DFT results

## HgZn2S3 (space group I-4m2)
Stillinger-Weber (force field) results
elastic constant C44: 20.86 GPa
Poisson's ratio (Hill average): 0.370
longitudinal speed of sound in a polycrystal: 4.380 km/s
transverse speed of sound in a polycrystal: 1.986 km/s
elastic Debye temperature: 239.9 K

## HfPtSi (space group F-43m, #216)
LDA results
elastic constant C44: 88.80 GPa
Poisson's ratio (Hill average): 0.326
longitudinal speed of sound in a polycrystal: 4.784 km/s
transverse speed of sound in a polycrystal: 2.432 km/s
elastic Debye temperature: 309.2 K

## AlBPSb (space group P3m1, #156)
PET-MAD-S 1.6 (machine-learned potential) results
elastic constant C44: 39.63 GPa
Poisson's ratio (Hill average): 0.236
Vickers hardness (empirical estimate): 8.360 GPa
longitudinal speed of sound in a polycrystal: 6.291 km/s
transverse speed of sound in a polycrystal: 3.696 km/s
elastic Debye temperature: 453.0 K

## Al2AsP (space group R-3m, #166)
PET-OMat-S (machine-learned potential) results
elastic constant C44: 55.58 GPa
Poisson's ratio (Hill average): 0.285
longitudinal speed of sound in a polycrystal: 6.498 km/s
transverse speed of sound in a polycrystal: 3.563 km/s
elastic Debye temperature: 455.9 K

## rock-salt hafnium nitride (space group Fm-3m, #225)
PBE results
elastic constant C44: 120.1 GPa
Poisson's ratio (Hill average): 0.255
longitudinal speed of sound in a polycrystal: 5.945 km/s
transverse speed of sound in a polycrystal: 3.411 km/s
elastic Debye temperature: 497.5 K
measured: C44 150 GPa (295 K, neutron scattering), Poisson's ratio 0.28 (sound velocity), Debye temperature 421 K (B1, calorimetric, computed per mole of metal atoms, not per mole of all atoms, low-temperature specific heat)

## AlMoN2 (space group P3m1, #156)
PET-OMat-S (machine-learned potential) results
elastic constant C44: 78.28 GPa
Poisson's ratio (Hill average): 0.345
longitudinal speed of sound in a polycrystal: 7.448 km/s
transverse speed of sound in a polycrystal: 3.620 km/s
elastic Debye temperature: 539.4 K

## fluorite-type niobium dihydride (space group Fm-3m, #225)
LDA results
elastic constant C44: 89.90 GPa
Poisson's ratio (Hill average): 0.318
longitudinal speed of sound in a polycrystal: 6.686 km/s
transverse speed of sound in a polycrystal: 3.452 km/s
elastic Debye temperature: 586.3 K

## sodium iodide (NaI) (space group Fm-3m, #225), external pressure of 0.5 GPa
PBEsol results
elastic constant C44: 7.02 GPa
Poisson's ratio (Hill average): 0.283
longitudinal speed of sound in a polycrystal: 2.925 km/s
transverse speed of sound in a polycrystal: 1.609 km/s
elastic Debye temperature: 168.6 K
measured: NaI (Fm-3m) at ambient pressure: C44 7.33 GPa (300 K), Debye temperature 164 K (calorimetric, near 0 K, from T^3 law); NaI (NaCl structure, Fm-3m) at ambient pressure: longitudinal speed of sound 2.731 km/s (polycrystal, derived from elastic constants and density, VRH average), transverse speed of sound 1.518 km/s (polycrystal, derived from elastic constants and density, VRH average); NaI (rock salt, Fm-3m) at ambient pressure: Poisson's ratio 0.261 (single crystal, 300 K, Hill average of single-crystal constants, resonance)

## BInNP (space group R3m, #160)
PET-OMAD-S (machine-learned potential) results
elastic constant C44: 42.89 GPa
Poisson's ratio (Hill average): 0.288
longitudinal speed of sound in a polycrystal: 6.484 km/s
transverse speed of sound in a polycrystal: 3.537 km/s
elastic Debye temperature: 490.4 K

## NaLi2As (space group Fm-3m)
r2SCAN results
elastic constant C44: 32.15 GPa
Poisson's ratio (Hill average): 0.199
longitudinal speed of sound in a polycrystal: 5.119 km/s
transverse speed of sound in a polycrystal: 3.138 km/s
elastic Debye temperature: 405.2 K

## IrNiRu2 (space group P3m1, #156)
MACE-MPA-0 (machine-learned potential) results
elastic constant C44: 121.0 GPa
Poisson's ratio (Hill average): 0.281
longitudinal speed of sound in a polycrystal: 5.881 km/s
transverse speed of sound in a polycrystal: 3.244 km/s
elastic Debye temperature: 453.4 K

## hexagonal diamond tin
PBEsol results
elastic constant C44: 18.47 GPa
Poisson's ratio (Hill average): 0.272
Vickers hardness (empirical estimate): 3.441 GPa
longitudinal speed of sound in a polycrystal: 3.589 km/s
transverse speed of sound in a polycrystal: 2.010 km/s
elastic Debye temperature: 203.7 K
measured: Sn (I41/amd): Poisson's ratio 0.36, Vickers hardness 5 kgf/mm², longitudinal speed of sound 3.32 km/s (298 K, rolled); Sn (phase not stated): Debye temperature 195 K (calorimetric, low-temperature limit); Sn (β-Sn (white), I41/amd): transverse speed of sound 1.65 km/s (293 K)

## body-centered cubic sodium
PBEsol results
elastic constant C44: 6.32 GPa
Poisson's ratio (Hill average): 0.340
measured: C44 4.19 GPa (single crystal, 299 K, adiabatic), Poisson's ratio 0.342 (bcc)

## Al2C2TiW3 (space group P3m1, #156)
SevenNet-l3i5 (machine-learned potential) results
elastic constant C44: 61.50 GPa
Poisson's ratio (Hill average): 0.343
longitudinal speed of sound in a polycrystal: 5.046 km/s
transverse speed of sound in a polycrystal: 2.468 km/s
elastic Debye temperature: 346.4 K

## Ta3NbC4 (space group P4/mmm)
PET-OMat-S (machine-learned potential) results
elastic constant C44: 136.4 GPa
Poisson's ratio (Hill average): 0.262
longitudinal speed of sound in a polycrystal: 6.562 km/s
transverse speed of sound in a polycrystal: 3.727 km/s
elastic Debye temperature: 550.0 K

## NTiW (space group P3m1, #156)
MACE-MPA-0 (machine-learned potential) results
elastic constant C44: 16.21 GPa
Poisson's ratio (Hill average): 0.400
longitudinal speed of sound in a polycrystal: 4.683 km/s
transverse speed of sound in a polycrystal: 1.913 km/s
elastic Debye temperature: 281.6 K

## InN4ScY2 (space group R-3m, #166)
PET-MAD-S 1.6 (machine-learned potential) results
elastic constant C44: 89.31 GPa
Poisson's ratio (Hill average): 0.241
longitudinal speed of sound in a polycrystal: 7.058 km/s
transverse speed of sound in a polycrystal: 4.122 km/s
elastic Debye temperature: 574.9 K

## C2SiW (space group P3m1, #156)
PET-MAD-S 1.6 (machine-learned potential) results
elastic constant C44: 37.71 GPa
Poisson's ratio (Hill average): 0.354
longitudinal speed of sound in a polycrystal: 6.290 km/s
transverse speed of sound in a polycrystal: 2.986 km/s
elastic Debye temperature: 444.2 K

## NbRu2Ta (space group P4/mmm, #123)
MACE-MPA-0 (machine-learned potential) results
elastic constant C44: 42.52 GPa
Poisson's ratio (Hill average): 0.354
longitudinal speed of sound in a polycrystal: 4.874 km/s
transverse speed of sound in a polycrystal: 2.317 km/s
elastic Debye temperature: 306.6 K